DFT results

- cubic Laves phase GdAl2: r2SCAN zz component of the Gd electric-field-gradient tensor in its principal axis system 0.00 ×10²¹ V/m², zz component of the Al electric-field-gradient tensor in its principal axis system 1.04 ×10²¹ V/m², quadrupole asymmetry parameter for aluminum 0.00, Al quadrupolar coupling constant CQ (absolute value) 3.68 MHz, highest Al NQR frequency 1.10 MHz
- Ba-Mg-Sn compound Ba3Mg4Sn4 [#71]: r2SCAN zz component of the Mg electric-field-gradient tensor in its principal axis system 0.47 ×10²¹ V/m², quadrupole asymmetry parameter for magnesium 0.86, Mg quadrupolar coupling constant CQ (absolute value) 2.24 MHz, highest Mg NQR frequency 0.606 MHz
- Bi5O7Br [#64]: r²SCAN+rVV10 calculated bandgap 3.3 eV
- interface between Ir2Si and InGaAs2(110): r²SCAN with HSE06 band edges (remark: this method failed its lab check) electron injection barrier -0.34 eV, hole injection barrier 0.86 eV
- KCrSn2Br8 [P-1]: r²SCAN+U+rVV10 electron effective mass mn* (density of states) 3.4 m_e, conduction band effective density of states Nc at 300 K 1.6e+20 cm^-3, splitting between the lowest CB and the next like-spin CB 0.06 eV, energy separation to the opposite-spin conduction band minimum 1.20 eV, hole eff. mass 2.7 m_e, valence band DOS mass 3.6 m_e
- La-Mg compound LaMg12 [#139]: r2SCAN calculated bandgap 0.0 eV
- PtTeSe3S [#1]: r²SCAN+rVV10 Hill-averaged shear modulus GH 16.84 GPa, VRH Young's modulus 43.62 GPa, E_mix (ref. PtTeSe4 and PtTeS4, both C2/m) 1.530 meV atom⁻¹, ν_VRH 0.295
- H2TeNF5 [#4], at 1.5 GPa: rev-vdW-DF2 volume per atom 11 Å³ per atom [experiment: H2TeNF5 (P21) at ambient pressure: volume = 12.69 Å³/atom (160 K, diffraction)]
- ordered Ta1.5Nb2.5Pt [#38]: HSE06 volume per atom 17 Å³ per atom
- Mg-Rh-Al compound Mg5Rh6Al [#71]: r2SCAN volume per atom 14 Å³ per atom
- Li2LaNpO2Se2 [#99]: HSE06 calculated min. direct gap 2.36 eV
- β-AgAlO2: r2SCAN onset energy of strong light absorption (abs. coeff. 10/μm) 4.142 eV, reflectance R at λ = 589 nm 11.39 %, real refractive index (589 nm) 2.012, extinction coefficient at 589 nm 0.104, real refractive index (193 nm) 2.086, extinction coefficient at 193 nm 0.541
- potassium beryllium americium fluoride (K2Be2AmF8) [#166]: r2SCAN abs(m_spin) on Am (SOC) 6.27 μB, total ms (with SOC) 6.87 μB per formula unit
- Ba2SrSeO6 [#225], Ba-site vacancy (V_Ba): HSE06 Ec − ε(2+/1+) 4.03 eV
- Mg-Ag-Au compound Mg3Ag2Au [#164]: r2SCAN energy width ΔE of the hyperbolic window 0.00 eV, mean ε2 over 800–2500 nm (interband only, no Drude term) 18
- cubic CaF2, La–La defect pair (La_Ca–La_Ca): r2SCAN (remark: the host may rearrange around La_Ca–La_Ca(-1); the host may rearrange around La_Ca(-1)) pairing energy (La_Ca[1-] + La_Ca[0] ⇌ (La_Ca-La_Ca)[1-], isolated defects minus complex) 1.29 eV
- calcium magnesium antimonide (CaMgSb2) [#59], (100) slab, 8.7 Å film: HISS conduction band minimum below the vacuum level 3.6 eV
- Mg2Zn6Ga [P-3m1]: r2SCAN resistivity–mean free path product along the worst axis 16.4 ×10⁻¹⁶ Ω m²
- Zn2GaAsO6 [#15], free holes: HSE06 with spin–orbit coupling Seebeck coefficient α for a doping density of 1e+18/cm³ at 900 K 878 μV K⁻¹, Seebeck coefficient α for a doping density of 1e+19/cm³ at 900 K 680 μV K⁻¹, Seebeck coefficient α for a doping density of 1e+20/cm³ at 900 K 481 μV K⁻¹, Seebeck coefficient α for a doping density of 1e+21/cm³ at 900 K 284 μV K⁻¹
- MgPdPtGa [F-43m]: r2SCAN Pd 4d electron count per atom (filled states) 9.5, barycentre of the filled part of the Pd 4d band referenced to the Fermi energy -3.47 eV, Pt 5d electron count per atom (filled states) 9.2, barycentre of the filled part of the Pt 5d band referenced to the Fermi energy -3.69 eV, Ga 4s electron count per atom (filled states) 1.3, barycentre of the filled part of the Ga 4s band referenced to the Fermi energy -7.49 eV
- cerium magnesium indium chloride (CeMgInCl6) [#163]: r²SCAN+U E_hull 49 meV atom⁻¹, ρ_calc 2.90 g cm⁻³
- magnesium titanium fluoride (MgTiF6) [#225]: PBEsol lowest ω_opt(Γ) (< 0 if imaginary) 13.99 cm-1, ε∞ (isotropic average) 2.231, long-wavelength index of refraction (isotropic average) 1.494, signed birefringence (nε − nω) 0.000
- Co-Ni-Zn compound CoNi6Zn [#123]: r2SCAN ħω_p 5.47 eV, vF,rms 4.25 ×10⁵ m/s, ρλ 9.18 ×10⁻¹⁶ Ω m², lowest plasma frequency ωp 4.97 eV, maximum plasma frequency 5.70 eV, ρλ along the most favorable axis 8.17 ×10⁻¹⁶ Ω m²
- NbFeSb half-Heusler, O-for-Sb substitution (O_Sb), in the growth that favours it most: r²SCAN with HSE06 band edges (remark: further charges may be stable) formation energy (EF = Eg/2) 6.36 eV
- barium magnesium platinum germanide (Ba2MgPt3Ge4) [#115]: r2SCAN real part of the relative permittivity at 633 nm -4.7, absorptive part ε2 of the complex permittivity for 633 nm light 13
- Ba2Au4Ge3Bi [#115]: r2SCAN Ba 5p electron count per atom (filled states) 6.0, barycentre of the filled part of the Ba 5p band referenced to the Fermi energy -13.56 eV, Au 5d electron count per atom (filled states) 9.7, barycentre of the filled part of the Au 5d band referenced to the Fermi energy -4.76 eV, Ge 4s electron count per atom (filled states) 1.7, barycentre of the filled part of the Ge 4s band referenced to the Fermi energy -8.27 eV
- beryllium mercury sulfide (BeHg3S4) [#121]: PBEsol (remark: doubtful) lattice thermal conductivity in the c direction at 300 K 0.995 W m⁻¹ K⁻¹
- bismuth magnesium telluride (Bi2MgTe4) [#166]: HSE06 with spin–orbit coupling thermoelectric power of the undoped crystal at 300 K with density-of-states scattering -409 μV K⁻¹, thermoelectric power of the undoped crystal at 600 K with density-of-states scattering -230 μV K⁻¹, thermoelectric power of the undoped crystal at 900 K with density-of-states scattering -166 μV K⁻¹
- ordered Hf0.5Zr1.5BiP [#156]: r2SCAN zz component of the Hf electric-field-gradient tensor in its principal axis system -4.22 ×10²¹ V/m², quadrupole asymmetry parameter for hafnium 0.00, Hf quadrupolar coupling constant CQ (absolute value) 344 MHz, highest Hf NQR frequency 73.6 MHz
- HfSi2GeO8 [#35]: r2SCAN lowest ω_opt(Γ) (< 0 if imaginary) 68.10 cm-1, ε∞ (isotropic average) 3.874, long-wavelength index of refraction (isotropic average) 1.968
- potassium bismuth selenide (KBiSe2) [#166], (10-14) slab: HSE06, as a correction to r²SCAN+rVV10 HSE06 ionization potential of the most stable surface 5.08 eV, depth of the HSE06 conduction band minimum below the vacuum level 3.32 eV
- Fe-Co-Ni compound FeCoNi14 [#38]: r²SCAN+rVV10 magnetic moment per atom 1.0 μ_B/atom